Calculated properties

r2SCAN meta-GGA run on rhombohedral AlBiO3 finished: r2SCAN electronic dielectric constant = 5.43
r2SCAN meta-GGA run on Ga2AgAsSe2 (space group I-4m2) finished: r2SCAN electronic dielectric constant = 9.35
r2SCAN meta-GGA run on ilmenite-type lithium metaarsenate (space group R-3) finished: r2SCAN electronic dielectric constant = 3.43
r2SCAN meta-GGA run on epsilon-indium monoselenide (space group P-6m2) finished: r2SCAN electronic dielectric constant = 7.23; vs experiment: InSe (layered, R3m): electronic permittivity 7.34 (in the basal plane, reflectivity)
r2SCAN meta-GGA run on AlGa2N3 (space group Imm2) finished: r2SCAN electronic dielectric constant = 5.00
r2SCAN meta-GGA run on Li4Ta3NbO12 (space group R3) finished: r2SCAN electronic dielectric constant = 4.72
r2SCAN meta-GGA run on Y2CF2 (space group P-3m1) finished: r2SCAN electronic dielectric constant = 6.11